Simulation summary

formula & symmetry & system & functional & remark & result & experiment \\
\hline
I2 Mg2 Se1 & R3̄m & - & optB88-vdW & - & theoretical Eg (direct) 3.189 eV & - \\
Au1 Cu1 Se4 & P2₁/m & - & HSE06+SOC & - & S_undoped(600 K) -127 μV K⁻¹; S_undoped(900 K) -93 μV K⁻¹ & - \\
Y2InTe4 & Fd-3m & - & r2SCAN+rVV10 & - & 4d-projected electron count per Y site in the occupied bands 1.9; 5s-projected electron count per In site in the occupied bands 1.4; band center ε_5s − EF of occupied In states -5.50 eV; 5p-projected electron count per In site in the occupied bands 1.5; 5s-projected electron count per Te site in the occupied bands 1.7; band center ε_5s − EF of occupied Te states -11.67 eV & - \\
Be2 N3 P1 & Cmc2₁ & - & r2SCAN & - & modulus of rigidity (G) 195 GPa; Young's modulus of elasticity 456 GPa; lateral contraction ratio ν 0.17; D_calc 3.23 g/cm^3; bulk modulus under hydrostatic loading 231 GPa; Ranganathan–Ostoja-Starzewski anisotropy index 0.10 & - \\
Pt1 Ta1 & Pmma & - & PBEsol & - & heat of formation -0.65 eV/atom & - \\
Mg1 O3 V1 & Cmcm & +0.8% biaxial strain in the (100) plane & r2SCAN & - & largest atomic spin magnetic moment 1.029 μB; E(ε) − E(0) 1.329 meV per atom; mean in-plane stress σ∥ (positive = tensile) 2.176 GPa & - \\
spinel MgV₂O₄ & - & - & r2SCAN+D3(BJ)-ATM & not the ground state & volume per atom 10.5 A^3/atom & volume = 10.66 Å³/atom (diffraction) \\
cubic Sm₂O₃ & - & - & r2SCAN & 4f levels left out & first-order pressure coefficient of the electronic gap 25.0 meV/GPa; theoretical band gap volume deformation potential -3.54 eV; theoretical slope of the minimum direct gap vs. ln(V/V0) -3.82 eV; bulk modulus under hydrostatic loading 142 GPa & bulk modulus = 116 GPa (powder, equation of state) \\
AlVF5 & Immm & - & r2SCAN+U & - & B/G 2.51; longitudinal speed of sound 7.05 km/s; shear sound velocity 3.60 km/s; mean sound velocity vm 4.03 km/s; θD 525 K; minimum lattice contribution to the thermal conductivity 1.5 W/(m·K) & - \\
Li2 O1 & P4₂/mnm & - & r2SCAN & - & electron Fröhlich coupling constant 2.16; electron polaron binding energy 183 meV; conduction-band polaron mass 0.92 m₀; Fröhlich coupling constant α for holes 4.26; h⁺ polaron binding energy 365 meV; mean LO phonon frequency ωLO 82 meV & - \\
Mn3 Pd7 & C2/m & (001) surface plane, terminated by half a plane of Mn over Pd and Pd & r2SCAN & - & directionally averaged tensile surface stress 1.0 N/m & - \\
Ag1 Cd3 F20 Hf3 & P6₃/m & - & r2SCAN & - & 4d-projected electron count per Ag site in the occupied bands 9.3; centroid of the occupied Ag 4d PDOS (E_VBM = 0) -1.67 eV; 4d-projected electron count per Cd site in the occupied bands 10; centroid of the occupied Cd 4d PDOS (E_VBM = 0) -5.21 eV; 5d-projected electron count per Hf site in the occupied bands 1.4; centroid of the occupied Hf 5d PDOS (E_VBM = 0) -3.88 eV & - \\
Rb3AgBr2 & I4/mmm & - & r2SCAN & without LO-TO splitting & highest phonon wavenumber at q = 0 (without LO–TO splitting) 85 cm^-1 & - \\
luzonite-type In₃GaAs₄ & P4̄3m & C_As defect & r2SCAN+rVV10 with HSE06 band edges & - & (0/-) level relative to the valence band maximum 0.03 eV; (0/-) level's depth below the conduction band minimum 0.55 eV & - \\
Cm₂Ge₂O₇ & P1 & - & r2SCAN & - & heat of formation -2.68 eV/atom & - \\
C₇H₂NBr₂Cl & P2₁/m & - & r2SCAN+rVV10 & - & Vzz(Cl) 35.7 ×10²¹ V/m²; EFG asymmetry (Cl) 0.12; modulus of the chlorine nuclear quadrupole coupling e²Qq/h 70.4 MHz; maximum chlorine nuclear quadrupole resonance (NQR) frequency 35.3 MHz & - \\
Cu4 Hf1 Se4 & P4̄3m & temperature: 600, bands: hse06, carriers: electrons, doping: 19 & strained cells' stresses (r2SCAN) & - & P-wave modulus M as provided to AMSET 110 GPa & - \\
Ga4 O8 Si1 & C2/m & at 600 K & r2SCAN & - & 50% thermal conductivity accumulation frequency 87 cm^-1; 90% thermal conductivity accumulation frequency 255 cm^-1 & - \\
Ge6 Ta1 V2 & C222 & - & r2SCAN & metallic, and in good metals electrons carry most of the heat & Wiedemann–Franz estimate of κe at room temperature 9.9 W/(m·K); B/G 1.33; longitudinal speed of sound 5.83 km/s; shear sound velocity 3.58 km/s; mean sound velocity vm 3.95 km/s; θD 476 K; minimum lattice contribution to the thermal conductivity 1.2 W/(m·K) & - \\
Bi₂Ru₂O₇ pyrochlore & - & (211) surface plane & r2SCAN & - & E_surf 1.08 J/m² & - \\
Mg2HfO4 & C2/m & O vacancy, site 4i at 0.16 0 0.32 & r2SCAN with HSE06 band edges & further charges may be stable & (2+/+) level relative to the valence band maximum 3.09 eV; (2+/+) level's depth below the conduction band minimum 2.40 eV; (+/0) level relative to the valence band maximum 3.95 eV; (+/0) level's depth below the conduction band minimum 1.54 eV & - \\
La3ZnO & Imma & - & r2SCAN+rVV10 & - & elastic constant C11 110 GPa; elastic constant C12 41.4 GPa; elastic constant C13 57.8 GPa; elastic constant C22 99.7 GPa; elastic constant C23 54.2 GPa; elastic constant C33 98.5 GPa & - \\
Hg1 Te4 Zn3 & Pmn2₁ & Teᵢ defect & r2SCAN+rVV10 with HSE06 band edges & - & zero-phonon line energy E_ZPL for capture of an electron by the defect with charge +1 1.29 eV; relaxation energy for electron capture in charge state +1 0.29 eV; mean phonon energy Eph for capture of an electron by the +1 charge state 12 meV; Huang–Rhys factor S (lower bound, electron capture, q = +1) 25.6; classical electron capture barrier ΔEb (initial charge +1) 0.84 eV; Eem (radiative e⁻ capture, initial charge +1) 1.00 eV & - \\
CsSe2 & C2/c & - & r2SCAN+rVV10 & - & Vzz(Cs) 2.48 ×10²¹ V/m²; EFG asymmetry (Cs) 0.27; modulus of the cesium nuclear quadrupole coupling e²Qq/h 0.205 MHz; maximum cesium nuclear quadrupole resonance (NQR) frequency 0.044 MHz; Vzz(Se) 48.2 ×10²¹ V/m²; EFG asymmetry (Se) 0.80 & - \\